We ran PET-MAD-S 1.6 (machine-learned potential) on CaGeHg (P6₃/mmc, #194) and found that its V/N is 24.4 Å3/atom. We ran BEEF-vdW on GePb₃S₄ (R3̄m, #166) (remark: doubtful) and found that its hole effective mass mh* harmonically averaged over directions is 0.154 m0. When Ca2AgWO6 (P1) is calculated with r2SCAN meta-GGA, the electron effective mass m* is 3.70 m0. We ran rVV10 on In₂SbScTe₆ (Pm, #6) and found that its minimum optical phonon frequency ω_min at the Γ point (imaginary modes negative) is 20.41 cm-1. When Mg on La's site in La2Ag2O2TeSe (P4mm) (site 1b at 0.5 0.5 0.6, in the growth that favours it most) is calculated with r2SCAN with HSE06 band edges, the formation energy E_f of the defect with charge 0 for a Fermi level at the top of the valence band is 1.85 eV and the formation energy E_f of the defect with charge -1 for a Fermi level at the top of the valence band is 1.88 eV. We ran r2SCAN+rVV10 on Cl₄Cs₂I₂Sn (I4/mmm, #139) and found that its mean Bader effective charge QB of Cs is 0.87 e, its mean Bader effective charge QB of Sn is 1.86 e, its mean Bader effective charge QB of I is -0.46 e and its mean Bader effective charge QB of Cl is -0.67 e. When Ti8Fe6IrPt (I4/mmm) (-2% biaxial strain in the (110) plane) is calculated with HSE06 hybrid DFT, the V/N is 13.0 Å3/atom. When F₁₀Mn₄Zn (R3̄m, #166) is calculated with r2SCAN+U, the bulk-to-shear modulus ratio is 3.55, the longitudinal speed of sound is 5.93 km s⁻¹, the shear-wave speed cs is 2.68 km s⁻¹, the Debye velocity is 3.03 km s⁻¹, the Debye temperature is 402 K and the κL,min is 1.2 W/m-K. We ran r2SCAN meta-GGA on KPb (I4₁/acd, #142) and found that its V/N is 40.1 Å3/atom. In the lab, it shows a volume of 39.21 Å³/atom (diffraction). When conduction electrons in Na₂O₂ (P6̄2m, #189) is calculated with HSE06 + SOC, the thermoelectric power at 900 K and a carrier density of 1e+18 cm⁻³ is -610 μV K⁻¹, the thermoelectric power at 900 K and a carrier density of 1e+19 cm⁻³ is -412 μV K⁻¹, the thermoelectric power at 900 K and a carrier density of 1e+20 cm⁻³ is -222 μV K⁻¹ and the thermoelectric power at 900 K and a carrier density of 1e+21 cm⁻³ is -81 μV K⁻¹. We ran r2SCAN meta-GGA on Ir₃NiSi₄Zr₂ (P4̄m2, #115) and found that its density of states at the Fermi level is 0.43 per eV per atom. When Br₂Hg₃Te₂ (I2₁3, #199) is calculated with r2SCAN+rVV10 and r2SCAN, the centre of the most intense infrared absorption band is 83 cm-1, the intensity of the strongest IR band is 150 km/mol, the IR intensity summed over all modes is 560 km/mol and the highest LO frequency of the IR-active modes is 183 cm-1. We ran GGA-PBEsol on Ag₂GeS₃ (Cc, #9) ((010) biaxial strain, ε = -0.5%) and found that its minimum optical phonon frequency ω_min at the Γ point (imaginary modes negative) is 22.55 cm-1. When RuScTa₂ (Immm, #71) is calculated with r2SCAN meta-GGA (remark: metallic, and in good metals electrons carry most of the heat), the bulk-to-shear modulus ratio is 2.12, the longitudinal speed of sound is 4.83 km s⁻¹, the shear-wave speed cs is 2.60 km s⁻¹, the Debye velocity is 2.90 km s⁻¹, the Debye temperature is 333 K and the κL,min is 0.83 W/m-K. When HfMo2In2C2 (P63/mmc) is calculated with r2SCAN meta-GGA (remark: the magnetic order is undecided), the largest atom-resolved magnetic moment is 0.08 Bohr magnetons, the μ0M is 0.02 T, the magnitude of the spin polarisation of the Fermi-level density of states is 11 % and the ferromagnetic stabilization energy relative to the lowest competing magnetic order is 1 meV per magnetic atom. We ran HSE06 hybrid DFT on a random substitutional alloy of Pt₀.₂₅Mo₀.₇₅S₂ (R3m, #160) (remark: The cell didn't keep the structure that is given, since its atoms lie 0.32 Å (rms) from their sites, so its values are those of a distorted form) and found that its computed bandgap energy is 0.59 eV. When Br₈CsLi₂Tc (P1̄, #2) is calculated with r2SCAN+rVV10, the V/N is 29.4 Å3/atom. We ran HSE06 hybrid DFT on wurtzite-derived Mg₂N₃P and found that its computed smallest valence-to-conduction band separation at the same k-point is 5.79 eV. When Ca₅Cu₂O₁₂Rh₂ (P1, #1) is calculated with r2SCAN meta-GGA, the V/N is 12.6 Å3/atom. When BaO₇SrV₂ (C2, #5) is calculated with r2SCAN+D3(BJ) (remark: doubtful), the electron effective mass m* is 2.98 m0. When tetradymite Bi₂STe₂ is calculated with HSE06 + SOC, the ratio of a-axis electrical conductivity to relaxation time at 300 K without doping is 0.044 ×10¹⁸ per Ω m s, the ratio of a-axis electrical conductivity to relaxation time at 600 K without doping is 0.78 ×10¹⁸ per Ω m s, the ratio of a-axis electrical conductivity to relaxation time at 900 K without doping is 2.6 ×10¹⁸ per Ω m s, the intrinsic σ/τ along c at 300 K is 0.0077 ×10¹⁸ per Ω m s, the intrinsic σ/τ along c at 600 K is 0.13 ×10¹⁸ per Ω m s and the intrinsic σ/τ along c at 900 K is 0.45 ×10¹⁸ per Ω m s. When Mo(110) on Nb2O5(110) (B-type pentoxide structure) is calculated with r2SCAN+rVV10, the interfacial spacing d is 1.38 Å. When CuZrF6 (C2/m) is calculated with r2SCAN meta-GGA, the net spin moment is 0.00 μB/atom. When BaSrCa2Se4 (P2/m) (at 600 K) is calculated with r2SCAN+rVV10, the cubic force at classical thermal amplitudes (% of harmonic) is 25, the four-phonon scattering as a percentage of all scattering of heat-carrying phonons is 15 and the percent of lattice heat conduction due to interband phonon tunneling is 8. When In (R3̄m, #166) is calculated with r2SCAN meta-GGA, the mean Bader effective charge QB of In is 0.00 e. We ran optB88-vdW on GaKTe₂ (I4/mcm, #140) and found that its computed bandgap energy is 0.71 eV. We ran r2SCAN+rVV10 on ThS₂(100) on tetragonal BaTiO₃(100), fit 2 and found that its work of separation (WoS) is 1.21 J m⁻², its shortest interatomic distance across the interface is 2.26 Å and its interface dipole is 1.41 eV. When CoCs₂Se₄V (Fddd, #70) is calculated with r2SCAN+rVV10, the electron m* (∥ a) is 3.4 m0 and the me*[001] is 12 m0. We ran r2SCAN+U on Ca₂MnO₆Sc (P2₁/c, #14) and found that its plasma energy ħω_p is 0.92 eV, its rms electron group velocity at EF is 0.71 ×10⁵ m/s, its ρ·λ is 46.0 ×10⁻¹⁶ Ω m², its ħω_p,min is 0.73 eV, its ωp,max is 1.18 eV and its best-axis ρλ is 31.3 ×10⁻¹⁶ Ω m². When a Ta-on-Mo substitution (Ta_Mo) in BaMo₃O₁₀ (P2₁/c, #14) (Wyck. 4e, frac. coords [0.33, 0.65, 0.63]) is calculated with r2SCAN with HSE06 band edges (remark: further charges may be stable), the PL FWHM (300 K, electron capture, initial charge 0) is 0.67 eV. We ran HSE06 + SOC on p-type carriers in RbSc₅Te₈ (C2/m, #12) and found that its maximum PF/τ at 300 K is 4.3 ×10¹⁰ W/(m K² s), its maximum PF/τ at 600 K is 12 ×10¹⁰ W/(m K² s) and its maximum PF/τ at 900 K is 19 ×10¹⁰ W/(m K² s). When BaS₃Ti (P2₁/m, #11) is calculated with r2SCAN+rVV10, the m*h,b is 0.41 m0, the mh* (8° from a) is 0.94 m0 and the hole eff. mass (8° from ab-plane normal) is 2.8 m0.